Simulation summary

According to r2SCAN meta-GGA, BaTi(PO₄)₂ [C2/m] has a bulk elastic modulus of 70 GPa.
At the r2SCAN+rVV10 level, KAuI₂ [I4̄2m] shows a net magnetic moment μ of 0.00 μB/atom.
According to DFT (PBE), HfTiMo₄ [F4̄3m] has a shear modulus of 65 GPa and an elastic modulus (E) of 175 GPa.
At the DFT (PBE) level, NbRe [Pm3̄m] shows an E_f of -0.28 eV/atom.
According to DFT (PBEsol), Ga₂AlN₃ [P3̄m1] has an arithmetic mean of the Voigt and Reuss shear moduli of 169.9 GPa, an aggregate Young's modulus Y (VRH) of 413.5 GPa, an elastic stiffness c11 of 520.4 GPa, an elastic stiffness c12 of 127.0 GPa and an elastic stiffness c13 of 82.97 GPa.
According to r2SCAN+rVV10, TlCuS [P4/nmm] has an electron DOS mass of 1.04 m0, a m*e along the lightest axis of 0.32 m0, an electron effective mass in the heaviest direction of 0.35 m0, an energy of the next band above the CBM at the same k-point, relative to the CBM of 1.16 eV, a m*_DOS,h of 1.74 m0 and a minimum eigenvalue of the hole effective-mass tensor of 0.49 m0.
At the PET-OMat-S (machine-learned potential) level, AlAs (-2.4% equibiaxial strain in (110)) shows an average volume per atom of 22.8 Å3/atom. When unstrained AlAs (F-43m) is measured, the volume is 22.67 Å³/atom (diffraction).
According to DFT (PBEsol), La₂Ni₂Br [Ama2] has a D_calc of 6.68 g/cc and an electronic density of states at the Fermi level N(EF) of 0.69 per eV per atom.